Computed values

## D019 PtCo3, neutral vacancy on the cobalt sublattice (V_Co), simulation box of 24 atoms
DFT-HSE06 results
remark: doubtful: the run may have ended in a false, metastable or unconverged electronic or spin state
electronic density of states near the Fermi level (within about 0.4 eV): 0.307 states/eV per atom
spin polarization around the Fermi energy: -42.09 %
cell spin magnetic moment: 37.44 μ_B
largest local spin magnetic moment μ_spin: 2.278 μ_B

## Ag2CdGeS4 (Pmn21), neutral S vacancy, site 2a at 0 0.68 0.32, S-rich
DFT-r2SCAN results
formation energy of the unrelaxed defect: 2.74 eV
change in net magnetic moment: 0.0 μ_B

## ZnPtIrO6 (P-31c), at 300 K
DFT-r2SCAN results
lattice thermal conductivity along the a axis within a single 100 nm grain: 5.4 W/m-K
lattice contribution to the thermal conductivity along b within one grain of size 100 nm: 5.4 W/m-K
lattice contribution to the thermal conductivity along c within one grain of size 100 nm: 2.6 W/m-K

## Ir2BaP2 (I4/mmm, tetragonal), (105) surface
DFT-r2SCAN results
specific surface energy: 0.83 J/m²

## Hf5C4O (C2/m)
DFT-r2SCAN results
C_abs/V of a small sphere in water (400–700 nm): 17 μm²/μm³
C_abs/V of a small sphere in water (700–1350 nm): 14 μm²/μm³

## Sr(OH)2·H2O (Pmc21, orthorhombic)
DFT-r2SCAN results
r2SCAN E_g w/o SOC: 5.11 eV

## Mo2Cu3O9 (P-1, triclinic)
DFT-HSE06 results
largest magnitude of the magnetisation integrated over one Cu-centred atomic sphere: 0.74 μ_B
largest magnitude of the magnetisation integrated over one O-centred atomic sphere: 0.16 μ_B
experiment: Mo2Cu3O9 (monoclinic P2_1/m, P21/m): ordered moment 0.74 μB (for Cu, 1.6 K, neutron powder diffraction)

## Y6GeTe2Se3 (C2/m, monoclinic)
DFT-HSE06 results
theoretical bandgap energy: 0.00 eV

## TiSiC2 (P3m1, trigonal), (11-20) surface, film 8.1 angstroms in thickness
DFT-r2SCAN results
⟨d_NN⟩: 1.876 Å
film thickness measured between the outermost atomic centers: 6.767 Å
minimum atomic pair distance r_min: 1.784 Å

## aluminium antimonide (F-43m, cubic)
diffusion Monte Carlo on cohesion (with LDA's fixed nodes, against r²SCAN) results
cohesive energy correction ΔE_coh from diffusion quantum Monte Carlo: 0.01 eV atom⁻¹

## body-centered cubic molybdenum
DFT (LDA) results
V/N: 15.0 Å³ per atom
experiment: volume 15.59 Å³/atom (diffraction)

## CuInTiS4 (Imma), holes
r²SCAN + spin-orbit coupling results
remark: The undoped crystal's own electrons and holes change the coefficient by 10 μV/K or more up to 10¹⁹ per cm³ at 300 K, up to 10²⁰ at 600 K and up to 10²¹ at 900 K, and the second set's often at heavier doping and lower temperature too. Those values hang on the gap, and on giving electrons and holes the same relaxation time. r2SCAN can close a real gap. HSE06 gives these bands a gap of 0.58 eV
largest ratio of power factor to scattering time at room temperature with a thermopower of at least 100 μV/K in magnitude: 10 ×10¹⁰ W/(m K² s)

## HfZrBi (I4/mmm)
r²SCAN+SOC results
formation enthalpy: -0.21 eV atom⁻¹

## Zn11CoMg (C2/m, monoclinic)
DFT-r2SCAN results
mean net atomic charge of Mg from Bader analysis: 1.62 e
mean net atomic charge of Co from Bader analysis: -0.42 e
mean net atomic charge of Zn from Bader analysis: -0.11 e

## Bi3K3TeS2Se3 (Cm, monoclinic)
SCAN results
remark: doubtful: it includes the strain energy of another functional's geometry
alloy formation enthalpy from the R3m parent compounds KBiSSe and KBiTeSe: 16.97 meV/atom

## Ti5AlGeSi8 (P-1), (001) surface
RPBE results
energy of oxygen adsorption with the revised Perdew–Burke–Ernzerhof (RPBE) functional: -1.03 eV
NH2 adsorption energy (RPBE): -0.68 eV
RPBE adsorption energy difference ΔE_O − ΔE_NH2: -0.35 eV

## Pt8PdW2 (C2/m, monoclinic)
DFT-r2SCAN results
V_zz at the W nucleus: 3.71 ×10²¹ V/m²

## PtMgLiAs (F-43m, cubic)
DFT-r2SCAN results
Poisson's ratio from the Hill-averaged bulk and shear moduli: 0.381

## ZnRh5Sc4 (P4/mmm, tetragonal)
DFT-r2SCAN results
formation enthalpy: -0.98 eV atom⁻¹

## La3Ta2N5Se2 (I4/mmm)
DFT-r2SCAN results
V/N: 16.9 Å³ per atom

## 3R-RhAgO2
DFT-r2SCAN results
phonon contribution to the Helmholtz free energy (T = 50 K): 64 meV/atom
phonon contribution to the Helmholtz free energy (T = 100 K): 62 meV/atom
phonon contribution to the Helmholtz free energy (T = 200 K): 51 meV/atom
phonon contribution to the Helmholtz free energy (T = 298 K): 32 meV/atom
phonon contribution to the Helmholtz free energy (T = 600 K): -60 meV/atom
phonon contribution to the Helmholtz free energy (T = 1000 K): -238 meV/atom

## ScY3O6 (Cmc21, orthorhombic), hydrogen interstitial (H_i)
r²SCAN with HSE06 band edges results
(1+/1−) defect level above the top of the valence band: 3.35 eV
(1+/1−) defect level below the bottom of the conduction band: 2.04 eV

## CdCu2GeSe2S2 (C2, monoclinic), sulfur-on-selenium antisite defect (S_Se), under the most favorable growth conditions for the defect
r²SCAN with HSE06 band edges results
defect formation energy of the 0 charge state for E_F at the valence band edge: 0.05 eV

## Y2K5Si4O13F (P21/m, monoclinic), vacancy on the fluorine sublattice (V_F)
DFT-HSE06 results
remark: further charges may be stable
(1+/0) defect level above the top of the valence band: 4.21 eV
(1+/0) defect level below the bottom of the conduction band: 1.96 eV
(0/1−) defect level above the top of the valence band: 5.66 eV
(0/1−) defect level below the bottom of the conduction band: 0.52 eV

## calcium metastannate (P21/c, monoclinic)
DFT-r2SCAN results
modulus of rigidity (G): 50.9 GPa
elastic modulus: 135 GPa
Poisson ratio: 0.33
density: 5.33 g/cm³
bulk modulus under hydrostatic loading: 126 GPa
elastic anisotropy index Aᵁ: 2.0
experiment: CaSnO3 (Pnma): shear modulus 89.3 GPa (powder, ultrasonic interferometry), bulk modulus 163 GPa; CaSnO3 (perovskite type, Pnma): density 5.572 g/cm³ (X-ray cell volume)

## NiPd6Al2 (Fmmm)
DFT-r2SCAN results
elastic stiffness constant C11: 235 GPa
elastic stiffness constant C12: 158 GPa
elastic stiffness constant C13: 120 GPa
elastic stiffness constant C22: 209 GPa
elastic stiffness constant C23: 154 GPa
elastic stiffness constant C33: 236 GPa

## HgAgBaF6 (P1, triclinic)
DFT-r2SCAN results
hull distance: 68 meV/atom
cohesive energy: 3.50 eV atom⁻¹
density: 5.78 g/cm³
SOC-corrected formation energy: -2.309 eV atom⁻¹

## Bi2Rh (P21/c, monoclinic)
r²SCAN + spin-orbit coupling results
remark: The undoped crystal's own electrons and holes change the coefficient by 10 μV/K or more up to 10²⁰ per cm³ at 300 K, up to 10²¹ at 600 K and up to 10²¹ at 900 K, and the second set's often at heavier doping and lower temperature too. Those values, of which some even have their sign reversed, hang on the overlap, and on giving electrons and holes the same relaxation time. HSE06 gives these bands no gap
σ/τ (undoped, best-conducting axis, 300 K): 25 ×10¹⁸ per Ω m s
σ/τ (undoped, best-conducting axis, 600 K): 36 ×10¹⁸ per Ω m s
σ/τ (undoped, best-conducting axis, 900 K): 48 ×10¹⁸ per Ω m s
σ_2/τ (undoped, 300 K): 21 ×10¹⁸ per Ω m s
σ_2/τ (undoped, 600 K): 33 ×10¹⁸ per Ω m s
σ_2/τ (undoped, 900 K): 46 ×10¹⁸ per Ω m s

## Ag2AsPS4 (P1, triclinic)
r²SCAN + spin-orbit coupling results
energy separation of the spin-split valence bands: 33 meV
spin splitting Δ_CB: 50 meV

## W2TlCs3S8 (P-3m1, trigonal)
DFT-HSE06 results
theoretical bandgap energy: 2.60 eV

## PbCdTeO6 (P312, trigonal)
BEEF-vdW results
elastic tensor component C13: 47.90 GPa
elastic tensor component C33: 99.80 GPa
elastic tensor component C44: 23.43 GPa
Poisson's ratio from the Hill-averaged bulk and shear moduli: 0.331
longitudinal sound speed in the polycrystalline material: 4.405 km/s
polycrystalline transverse sound velocity: 2.214 km/s

## Y2AuAl6Si4 (R-3m)
DFT-r2SCAN results
C_abs/V of a small sphere in water (400–700 nm): 12 μm²/μm³
C_abs/V of a small sphere in water (700–1350 nm): 6.4 μm²/μm³